Computed values

SeF4 (P212121)
functional: r2SCAN+rVV10
ratio of bulk modulus to shear modulus: 3.50
longitudinal wave speed cL: 2.29 km/s
shear sound velocity: 1.04 km/s
Debye velocity: 1.17 km/s
Debye characteristic temperature: 143 K
minimum phonon thermal conductivity: 0.41 W m⁻¹ K⁻¹

monoclinic Co2Ni4Pd3 (C2/m, No. 12)
functional: r²SCAN
elastic stiffness C46: 8.3 GPa

rhombohedral Sc4Ni3Ga (R-3m, No. 166)
functional: r²SCAN
remark: metallic, and in good metals electrons carry most of the heat
ratio of bulk modulus to shear modulus: 2.20
longitudinal wave speed cL: 5.68 km/s
shear sound velocity: 3.03 km/s
Debye velocity: 3.38 km/s
Debye characteristic temperature: 396 K
minimum phonon thermal conductivity: 1.0 W m⁻¹ K⁻¹

tetragonal BaPtAl (P4/nmm, No. 129)
functional: r2SCAN+rVV10
elastic stiffness C11: 76.2 GPa
elastic stiffness C12: 25.2 GPa
elastic stiffness C13: 18.1 GPa
elastic stiffness C33: 13.6 GPa
elastic stiffness C44: 16.4 GPa
elastic stiffness C66: 11.9 GPa

D022-TiNi3
functional: BEEF-vdW
E_form: -0.42 eV/atom
expt.: TiNi3 (D024, P63/mmc): formation enthalpy -140 kJ/mol

tetragonal Hf5Mn4Fe (P4/mmm, No. 123)
functional: r²SCAN
elastic stiffness C11: 196 GPa
elastic stiffness C12: 58.6 GPa
elastic stiffness C13: 62.6 GPa
elastic stiffness C33: 114 GPa
elastic stiffness C44: 63.1 GPa
elastic stiffness C66: 72.7 GPa

monoclinic Zn2VO4 (100) surface (C2/m, No. 12), 5.1 Å slab
functional: GGA-PBEsol
surface ionization potential: 4.23 eV

YNiSiN (P4/nmm)
functional: r²SCAN
intraband plasma frequency: 3.62 eV
root-mean-square Fermi velocity: 4.05 ×10⁵ m/s
figure of merit ρ0λ: 16.6 ×10⁻¹⁶ Ω m²
smallest principal plasma frequency: 2.94 eV
largest principal value of ωp: 3.92 eV
resistivity–mean free path product along the best axis: 14.3 ×10⁻¹⁶ Ω m²

monoclinic Ba6AuIn2N (P2_1/c, No. 14)
functional: r²SCAN
unsigned on-site spin magnetic moment (In, w/ SOC): 0.36 μ_B
net spin magnetic moment including spin–orbit interaction: 1.98 μB per formula unit

3R-AgAlO2, at p = 1.5 GPa
functional: GGA-PBEsol
mean atomic volume: 10.9 Å^3/atom
expt.: AgAlO2 (P63/mmc) at ambient pressure: volume 11.09 Å³/atom (diffraction)

MgIn5S8 (F-43m), (310) surface
functional: r²SCAN
surface energy σ: 0.37 J/m2

AcFeHfO5 (C2/c)
functional: r2SCAN+U
average volume of iron atoms by Bader partitioning: 9.8 Å³
average volume of actinium atoms by Bader partitioning: 22.0 Å³
average volume of hafnium atoms by Bader partitioning: 9.9 Å³
average volume of oxygen atoms by Bader partitioning: 15.1 Å³

Y4CSeS2 (P2/m)
functional: r²SCAN
density of electronic states at εF: 0.29 per eV per atom

orthorhombic TiMo2Si6 (C222, No. 21)
functional: r²SCAN
Mo quadrupolar coupling constant CQ (absolute value): 1.53 MHz
highest zero-field quadrupole resonance frequency of the Mo nuclei: 0.448 MHz

orthorhombic CuHfTiS4 (Imma, No. 74)
functional: r²SCAN
DOS-weighted average of E − EF over occupied S 3p states: -4.30 eV

Nb14WAl (P4/mmm)
functional: r²SCAN
resistivity × MFP, worst axis: 7.75 ×10⁻¹⁶ Ω m²